We ran r²SCAN0 on orthorhombic CZSiS and found that its lattice constant a is 7.316 Å, its lattice parameter b is 6.450 Å and its lattice parameter c is 6.126 Å. As measured, Cu2ZnSiS4 (Pmn21) has a = 7.437, b = 6.4, c = 6.139 Å (296 K, diffraction, on the paper's own axes).
When CrFeAlB₂ in Amm2, orthorhombic is calculated with r2SCAN, the electric field gradient Vzz at Al is -0.99 ×10²¹ V/m², the EFG asymmetry parameter η at the Al site is 0.49, the size of the Al NMR quadrupolar coupling CQ is 3.49 MHz and the highest Al NQR frequency is 1.00 MHz.
We ran SOGGA11 on WCoGe in P6₃mc, hexagonal (same cell size and shape as NbCoGe) and found that its density of states N(E) averaged over approximately EF ± 0.2 eV is 0.745 states/eV per atom.
We ran r2SCAN on Sr₂AuTaO₆ in P2₁/m, monoclinic and found that its formation energy is -2.52 eV per atom.
When a tetragonal AgInSe₂(110)/cubic SrCl₂(110) junction is calculated with r²SCAN+rVV10, the work of separation is 0.37 J/m2, the shortest interatomic distance across the interface is 2.47 Å and the interfacial dipole is 1.31 eV.
We ran r2SCAN on SrIrIn in C2/m and found that its average Bader volume per Sr atom is 19.4 Å3, its average Bader volume per Ir atom is 29.2 Å3 and its average Bader volume per In atom is 26.5 Å3.
We ran r²SCAN+rVV10 on Os-189 Moessbauer spectrometry of Y₆OsBr₁₀ in P-1, triclinic and found that its δ(Os) relative to the ¹⁸⁹Ir source is -3.00 mm/s.
When As₂TeSe₂ in C2/m, monoclinic is calculated with r²SCAN+rVV10, the stiffness coefficient c44 is 29.3 GPa, the stiffness coefficient c55 is 19.5 GPa, the stiffness coefficient c66 is 13.1 GPa, the stiffness coefficient c15 is -2.8 GPa, the stiffness coefficient c25 is 7.8 GPa and the stiffness coefficient c35 is -6.6 GPa.